Calculations on K₃Ac₂ScS₆ (C2/m) with r²SCAN+rVV10 yield an electron DOS effective mass of 1.1 m_0, a CB effective density of states at 300 K of 2.8e+19 per cm³, a ΔE to next CB of 0.30 eV, a hole effective mass of 2.4 m_0, a valence-band density-of-states effective mass of 3.6 m_0 and an effective density of states in the valence band at 300 K of 1.7e+20 per cm³.
With r²SCAN, we obtain for Sc₅Nb (Cmmm) a real part of the dielectric function at 633 nm of -4.1 and an optical dielectric constant (imaginary part, 633 nm) of 15.
Calculations on Pd₄InSn (C2/m) with r²SCAN yield a heat of formation of -0.5 eV per atom.
Calculations on TiMn₆Al₅ (Immm) with r²SCAN yield a largest site-resolved magnetic moment of 2.24 Bohr magnetons and a spontaneous magnetization of 0.83 T.
With r²SCAN+rVV10, we obtain for C₁₄H₂₄F₄N₄Ti (P-1) a valence-band hole effective mass at an angle of 10° to c of 2.9 m_0 and a m*_h (21° off [011]) of 14 m_0.
With r²SCAN, we obtain for CaBr₄ (P-1) a density ρ of 3.74 g/cc and a cohesive energy of 2.85 eV per atom.
Calculations on CsRbBe2As2 (Cm) with r²SCAN+rVV10 yield a distance to the convex hull of 6 meV per atom, a cohesive energy of 3.15 eV per atom and a density ρ of 3.91 g/cc.
Calculations on In₃AlN₄ (P-43m) with r²SCAN yield a density ρ of 6.284 g/cc, an average nearest-neighbor distance of 2.008 Å, a unit cell dimension a of 4.834 Å and an avg. NN distance at the N site (4 neighbors) of 2.098 Å.
With r²SCAN, we obtain for Pt₆AlGe (I-42m) an electric field gradient V_zz at Al of -1.72 ×10²¹ V/m², a η of the EFG at Al of 0.00, an Al quadrupolar coupling constant C_Q (absolute value) of 6.08 MHz, a highest zero-field quadrupole resonance frequency of the Al nuclei of 1.82 MHz, an electric field gradient V_zz at Ge of -6.78 ×10²¹ V/m² and a η of the EFG at Ge of 0.00.
With r²SCAN, we obtain for Mg2ZnAs2 (P3m1) a volume per atom of 20 Å³/atom.
Calculations on TiMoSn₄ (I4/mcm) with r²SCAN yield a density of states at the Fermi energy of 0.32 per eV per atom.
Calculations on Ba₄Mg₃Ga₂ (C2/m) with r²SCAN yield a density ρ of 3.86 g/cc.
With r²SCAN, we obtain for LiAg₄ (I4/m) a ρ(300 K) for 8 nm × 8 nm wire from r2SCAN of 17.3 μΩ-cm.
Calculations on Nb₃MoAs₆ (Cm) (P = 9 GPa) with r²SCAN yield an electronic density of states near the Fermi level (within about 0.2 eV) of 0.313 states/eV per atom.
Calculations on BaNpCl6 (R-3) with r²SCAN+rVV10 shifted to the HSE06 gap yield a RI (long-wavelength limit) of 1.74, an electronic part of the relative permittivity (ε_el) of 3.02, a refractive index at a wavelength of 589 nm of 1.77, a double refraction at long wavelengths of 0.004, a birefringence (λ = 589 nm) of 0.003 and a V-number of 35.
With GGA-PBEsol, we obtain for Zr2HgAl (P4/mmm) an electronic density of states near the Fermi level (within about 0.2 eV) of 0.724 states/eV per atom and a ⟨v_F⟩ of 3.996 10⁵ m/s.
With r²SCAN, we obtain for SrFeGa₃ (Pm-3m) a heat of formation of -0.3 eV per atom.
With r²SCAN, we obtain for L12 LuGa₃ an average partial charge on lutetium by Bader partitioning of 1.43 e and an average partial charge on gallium by Bader partitioning of -0.48 e.
With r²SCAN with HSE06 band edges, we obtain for a Ba vacancy in Ba₂P₂TeO₉ (P-1) (crystallographic site 2i, (x, y, z) = (0.37, 0.81, 0.42)) an unpaired electron number in the q = -1 state of 1 and an unpaired electron number in the q = -2 state of 0.00.
Calculations on tetragonal copper indium sulfide (101) grown on loellingite iron diarsenide (001) with r²SCAN+rVV10 yield a work of separation (WoS) of 1.41 J/m^2, a minimum interfacial distance of 2.20 Å and an interface dipole potential of 0.527 eV.
With GW (G0W0@PBEsol), we obtain for wurtzite CdSe (P6₃mc) a theoretical band gap E_g of 1.2 eV. Experimentally, CdSe (P63mc) has a band gap of 1.74 eV (α, 298 K).
With r²SCAN, we obtain for Mg₄Ag₂Zn (R-3m) an Im ε_inter at ħω = 3 eV of 4.4 and an Im ε_inter at ħω = 5 eV of 1.5.
Calculations on Cs₂Li₂BaBr₆ (C2/m) with r²SCAN+rVV10 yield a distance to the convex hull of 88 meV per atom, a cohesive energy of 3.44 eV per atom and a density ρ of 3.51 g/cc.
Calculations on FeRuP₈ (C2) (temperature: 300, mass of: Ru, mass: 55.9) with Boltzmann equation in r²SCAN, with Ru's mass set to 55.9 yield an orientation-averaged phonon thermal conductivity at 300 K from the Boltzmann transport equation using r²SCAN and a modified mass for one element of 32.45 W/mK, a phonon thermal conductivity κ_ph in the highest-κ direction at 300 K, from the Boltzmann equation with r2SCAN and a modified mass for one element of 38.87 W/mK, a κ_lat along the lowest-conductivity axis (T = 300 K, BTE, r²SCAN, mass of one atomic species changed) of 27.23 W/mK, a r2SCAN-BTE phonon thermal conductivity anisotropy factor (highest/lowest direction) at 300 K after changing the atomic mass of one element of 1.43, a r2SCAN BTE isotope-pure κ_ph at T = 300 K, averaged over directions, with one element assigned a different mass of 32.95 W/mK and a mean relative phonon linewidth at 300 K (BTE, r2SCAN, one element's mass changed) of 0.23 %.
Calculations on lanthanum(001) deposited on CrB-structured vanadium monoboride (111) with r²SCAN+rVV10 yield an interfacial cleavage energy of 2.97 J/m^2, an adhesion energy W_ad (capped at twice the metal's surface energy) of 1.68 J/m^2, a contact angle (CA) of 0 ° and an interface distance d_int of 2.15 Å.
Calculations on Sr₂CuO₃ (Immm) with r²SCAN yield a volume per atom of 14 Å³/atom. In experiments on it, the volume is 14.54 Å³/atom (diffraction).
With HSE06, we obtain for MgHg₂ZnS₄ (R3m) a volume per atom of 24 Å³/atom.
Calculations on Tl₂BaSnSe₄ (I-42m) with r²SCAN+rVV10 yield an electron DOS effective mass of 1.1 m_0, a CB effective density of states at 300 K of 2.9e+19 per cm³, a ΔE to next CB of 0.64 eV, a hole effective mass of 0.40 m_0, a valence-band density-of-states effective mass of 0.42 m_0 and an effective density of states in the valence band at 300 K of 6.9e+18 per cm³.
With G0W0+BSE, we obtain for Br (Cmce) an electron–hole binding energy of the lowest direct excitonic state of 0.724 eV.
Calculations on SrZn₂Sb₂ (P-3m1) with r²SCAN+rVV10, at 300 K with vibrations yield a vibrationally corrected r²SCAN volume at 300 K of 27.14 Å³/atom. Experimentally, SrZn2Sb2 (P-3m1) has a volume of 27.06 Å³/atom (diffraction).
With r²SCAN+U, we obtain for Cs₂UBr₆Cl (R-3) a spontaneous magnetization of 0.029 T.
With r²SCAN, we obtain for Ba₂ReH₇ (Fmm2) a distance to the convex hull of 0.0 meV per atom, a cohesive energy of 3.30 eV per atom, a density ρ of 5.38 g/cc and a ΔE_f with SOC of -0.499 eV per atom.